CoGe4Ir2 in C2/m | r²SCAN | resistivity times mean free path along worst axis: 29.9 ×10⁻¹⁶ Ω m²
LiH2C5O4 in P-1 | r²SCAN (remark: without LO-TO splitting) | top optical phonon: 3213 cm⁻¹
Ga7Te10 in R32 | SevenNet-0 (machine-learned potential) | energy of formation: -0.36 eV per atom [measured: formation enthalpy -958 kJ/mol (relying on a tabulated enthalpy of Ga₂Te₃, at 298 K, by the electromotive force method)]
Co3FeTi2 in P-3m1 | r²SCAN | unscreened plasma energy of free electrons: 3.61 eV | least unscreened plasma energy over polarisations: 3.27 eV | lowest plasmon: 15.59 eV | sunlight absorbed by an opaque piece: 47 % | daylight through a 10 nm film: 17 % | width of hyperbolic range: 0.00 eV
BiCoHf3 in P21/m | r²SCAN | states at the Fermi level: 0.66 per eV per atom
AgAuSe4 in P2/c | r²SCAN | mean phonon frequency: 128 cm-1 | Debye temperature of the mean phonon frequency: 246 K | widest phonon gap: 7 cm-1 | zero point energy: 23.8 meV/atom | isochoric specific heat at 298 K: 0.232 J/(g K)
B2Ni7Y3 in P63/mmc, neutral Ni vacancy, Wyckoff position 2a at (0, 0, 0), Ni-rich limit | r²SCAN | defect formation energy: 2.04 eV
C6H12N4OS in P-1 | r2SCAN+rVV10 | calculated least direct gap: 2.89 eV